Within r2SCAN+rVV10, TlPmGeCl6 (#163) (remark: 4f levels left out) is found to have an energy above the convex hull of 90 meV/atom, a density ρ of 3.76 g/cm³ and a formation energy with SOC of -1.728 eV per atom.

BeIn2O4(201) (#62) was studied in r2SCAN, where its E_surf equals 1.5 J m⁻².

Li2GeF6 (lithium hexafluorogermanate) (#162) (at the lattice parameters of Li2SnF6) was studied in PBEsol (remark: without LO-TO splitting), where its highest-frequency Γ mode without LO–TO splitting equals 561 cm-1.

Within r2SCAN, filled skutterudite YRu4P12 is found to have a plasma frequency ωp of 1.6 eV, a Fermi-surface rms of the electron group velocity of 0.22 ×10⁶ m/s, a logarithmic moment ωln of the Eliashberg function of 24 meV, an Allen–Dynes root-mean-square phonon frequency ω2 of 30 meV, a λ⟨ω²⟩ of 580 meV² and a phonon energy at which the cumulative electron-phonon coupling λ(ω) reaches half its total of 23 meV.

Ge incorporated on the Cr sublattice in Cr3Si (trichromium silicide) (#223) (1 of 24 replaced) was studied in PBEsol, where its substitution energy equals 2.0 eV.

Within r2SCAN, SrIr2As2 (#139) is found to have a density ρ of 10.23 g/cm³, an E_coh of 5.05 eV per atom and a N(EF) of 0.413 per eV per atom.

Within r2SCAN+rVV10, PdSe(001) [P42/mbc] deposited on GaAs(110) [F-43m] is found to have a work of interfacial separation of 0.783 J m⁻², a shortest nearest-neighbour distance across the interface of 2.39 Å and an interface dipole of 0.600 eV.

ZnPtV2O8 (#12) was studied in r2SCAN+U, where its elastic shear modulus equals 47 GPa and its Young modulus equals 120 GPa.

Within r2SCAN, CaPbF6 (calcium hexafluoroplumbate(IV)) (#225) (at 8 GPa) is found to have an a of 8.323 Å, a density ρ of 4.162 g/cm³, a mean nearest-neighbour distance of 2.039 Å, a minimum first-shell coordination distance d_min of F of 2.025 Å, a first-shell F bond distance (max.) of 2.137 Å and a relative volume variation of -10.04 %. Experimentally, CaPbF6 (Fm-3m) at ambient pressure has a = 8.476 Å (diffraction).

Within r2SCAN with spin–orbit coupling, Y4Mg3Co (#123) is found to have an orbital moment μL of Co for spins parallel to the c axis of 0.056 μB and a cobalt orbital moment m_orb for S ∥ a of 0.057 μB.

Within r2SCAN, BaMg2Si2O7 (#15) (temperature: 300 K) is found to have a cubic anharmonicity of the forces at classical thermal amplitudes as a percentage of the harmonic term of 14 and a percentage of κ_lat carried by phonon coherences of 41.

Within r2SCAN, Ba2S3 (#109) is found to have a bulk elastic modulus of 37 GPa.

ordered BeS0.5Se0.5 (#122) (-1% isotropic strain within the (100) plane) was studied in HSE06, where its unit-cell parameter c equals 9.887 Å, its density ρ equals 3.481 g/cm³, its mean nearest-neighbour distance equals 2.129 Å, its minimum first-shell coordination distance d_min of S equals 2.102 Å, its first-shell S bond distance (max.) equals 2.104 Å and its lattice strain Δd/d0 of the (100) planes equals 0.760 %.

Holes in wurtzite aluminium arsenide was studied in HSE06 with spin–orbit coupling, where its 900 K Seebeck coefficient when doped to 1e+18 carriers per cubic centimeter equals 638 μV K⁻¹, its 900 K Seebeck coefficient when doped to 1e+19 carriers per cubic centimeter equals 441 μV K⁻¹, its 900 K Seebeck coefficient when doped to 1e+20 carriers per cubic centimeter equals 253 μV K⁻¹ and its 900 K Seebeck coefficient when doped to 1e+21 carriers per cubic centimeter equals 111 μV K⁻¹.

Ca3BiTe (#64) was studied in r2SCAN+rVV10, where its average frequency weighted by the Ca partial VDOS equals 151 cm-1, its average frequency weighted by the Bi partial VDOS equals 67 cm-1 and its average frequency weighted by the Te partial VDOS equals 92 cm-1.

Within r2SCAN, SrCaPd2As2 (#164) is found to have an elastic modulus c11 of 149 GPa, an elastic modulus c12 of 90.9 GPa, an elastic modulus c13 of 37.9 GPa, an elastic modulus c33 of 83.8 GPa, an elastic modulus c44 of 27.9 GPa and an elastic modulus c14 of 3.0 GPa.

Within r2SCAN with spin–orbit coupling, conduction-band electrons in Ba2BiO4 (#1) (remark: The undoped crystal's own electrons and holes change the coefficient by 10 μV/K or more up to 10¹⁸ per cm³ at 300 K, up to 10¹⁹ at 600 K and up to 10²⁰ at 900 K, and the second set's often at heavier doping and lower temperature too. Those values hang on the gap, and on giving electrons and holes the same relaxation time. r2SCAN usually makes a gap too narrow. HSE06 gives these bands a gap of 0.59 eV) is found to have a 300 K Seebeck coefficient when doped to 1e+18 carriers per cubic centimeter of -354 μV K⁻¹, a 300 K Seebeck coefficient when doped to 1e+19 carriers per cubic centimeter of -335 μV K⁻¹, a 300 K Seebeck coefficient when doped to 1e+20 carriers per cubic centimeter of -152 μV K⁻¹ and a 300 K Seebeck coefficient when doped to 1e+21 carriers per cubic centimeter of -27 μV K⁻¹.

LaBiF6 (Amm2) was studied in r2SCAN, where its energy above the convex hull equals 22 meV/atom, its E_coh equals 4.97 eV per atom, its density ρ equals 6.90 g/cm³ and its formation energy with SOC equals -3.460 eV per atom.

Within r2SCAN shifted to the HSE06 gap, CaOBr2 (Cm) is found to have a direct absorption onset at α = 1 μm⁻¹ of 3.92 eV, a computed E_onset − Eg of 0.42 eV, a direct absorption onset at α = 10 μm⁻¹ of 4.34 eV, a direct optical absorption coefficient α at λ = 589 nm of 0.00 per μm and an ideal PCE at 0.5 μm absorber thickness (direct transitions only) of 0.1 %.

The (100) surface of CaCo2Si2N (I4/mmm) (7.4 Å film) was studied in r2SCAN, where its electronic DOS in a window of about ±0.2 eV centered on the Fermi energy equals 0.541 states/eV per atom.

Within LDA, the (100) surface of CdHg4S2Se3 (I-4m2) (4.3 Å film) is found to have an E_vac − E_CBM of 4.2 eV.

LiAc2PuS5 (#36) was studied in r2SCAN, where its Ac 6d orbital occupancy per atom equals 1.7, its Ac 5f orbital occupancy per atom equals 0.4, its Ac 5f-band center vs. VBM (occupied states) equals -2.78 eV, its Pu 6d orbital occupancy per atom equals 2.0, its Pu 5f orbital occupancy per atom equals 5.3 and its Pu 5f-band center vs. VBM (occupied states) equals -0.62 eV.

Within r2SCAN, CsRhF4 (#2) is found to have a conduction-band effective mass of 17.00 m_0.

Within rVV10, PdGeSe4 (#10) is found to have a lowest zone-center optical phonon frequency (negative if imaginary) of 80.14 cm-1.

Ni2TiAl (Fm-3m) was studied in r2SCAN, where its interband imaginary permittivity ε″ at 0.5 eV equals 35, its interband imaginary permittivity ε″ at 0.75 eV equals 45, its interband imaginary permittivity ε″ at 1 eV equals 22, its interband imaginary permittivity ε″ at 1.25 eV equals 12, its interband imaginary permittivity ε″ at 1.5 eV equals 9.1 and its interband imaginary permittivity ε″ at 2 eV equals 15.

Within r2SCAN, Gd15CuSi8O40 (#1) (remark: the magnetic order is undecided) is found to have a magnetization M of 0.3 μ_B/atom.

Within r2SCAN+rVV10, Sn2Sb (#139) is found to have a real part of the dielectric function at 633 nm of -33 and a dielectric loss factor ε″ at 633 nm wavelength of 43.

Within r2SCAN+rVV10 shifted to the HSE06 gap, Sr3AsN (#11) is found to have a computed E_onset − Eg of 0.40 eV, a direct absorption onset at α = 10 μm⁻¹ of 2.32 eV, a direct optical absorption coefficient α at λ = 589 nm of 3.4 per μm and an ideal PCE at 0.5 μm absorber thickness (direct transitions only) of 21.3 %.

Mn4FeIr3 (#139) was studied in HSE06, where its electronic DOS in a window of about ±0.2 eV centered on the Fermi energy equals 0.573 states/eV per atom, its spin polarization near EF equals 0.30 % and its maximum spin magnetic moment on a single atom equals 4.188 μB.

The (101) surface of TiTaSi (P4/nmm) (9.6 Å film) was studied in LDA (remark: doubtful: it includes the strain energy of another functional's geometry), where its E_surf equals 3.2 J m⁻².

Within r2SCAN, La3Au2Sn4 (C2/m) is found to have an unscreened plasma energy of the conduction electrons of 2.50 eV, a smallest principal Drude plasma energy ħω_p of 1.97 eV, a lowest-energy plasmon of 12.21 eV, a solar-weighted absorptance of an optically thick sample of 49 %, a visible light transmission (VLT) through a 10 nm film of 28 % and a width of the hyperbolic region of 0.00 eV.

Within r2SCAN+rVV10, Si0.7Al0.24B0.06OxNy glass (N/(N+O) = 0.68) (remark: a learned potential made the glass; this method failed its lab check; its conductivities tend to be low) is found to have an Allen-Feldman thermal conductivity at 600 K of 1.67 W/m-K.